Formula  Space group  Case  Method  Remark  Result  expt.
CuAlTe2  I-42d  -  DFT-PBEsol  -  heat capacity at constant pressure at 300 K 94.20 J/(mol K); entropy at 298.15 K 150.48 J/(mol K)  -
cubic strontium (Sr)  No. 225  -  DFT-PBE  doubtful: the result may have an error that comes from the set-up or the analysis  heat capacity at constant pressure at 300 K 25.33 J/(mol K); entropy at 298.15 K 53.83 J/(mol K)  heat capacity = 26.4 J/(mol K) (α, 300 K), standard entropy = 55 J/(mol K) (298.15 K, evaluated compilation)
rhombohedral CaMgGe₂O₆  No. 148  -  DFT-PBEsol  -  heat capacity at constant pressure at 300 K 185.4 J/(mol K); entropy at 298.15 K 160.8 J/(mol K); long-wavelength refractive index (mean over directions) 1.808; birefringence (extraordinary less ordinary index) -0.120  -
cubic potassium fluoride (KF)  No. 225  at 10 GPa  DFT-PBEsol  -  heat capacity at constant pressure at 300 K 45.70 J/(mol K); entropy at 298.15 K 54.92 J/(mol K)  KF (Fm-3m) at ambient pressure: heat capacity = 48.98 J/(mol K) (298.15 K), standard entropy = 66.6 J/(mol K) (298.15 K, evaluated compilation)